Values from experiment

| formula | cell volume [Å³], lab-measured |
|---|---|
| Fe2CuS3 (Pnma, Z = 4, diffraction) | 448 |
| BH8CN (Pnma, 44 atoms per cell, 150 K, diffraction) | 359 |
| CaZn2Sb2 (trigonal CaAl2Si2 type, P-3m1, 5 atoms per cell, 173 K, single crystal x-ray diffraction) | 127 |
| KH2PO4 (tetragonal, I-42d, 32 atoms per cell) | 383 |
| Sr2SnSe5 (P21212, Z = 8, 293 K, diffraction) | 1710 |
| KBiS2 (R-3m, hexagonal axes, 12 atoms per cell, 293 K, synchrotron powder diffraction) | 326 |
| SmO (Fm-3m, Z = 4, powder) | 121 |
| C12H8AgClN2 (C2, Z = 2, 296 K, diffraction) | 532 |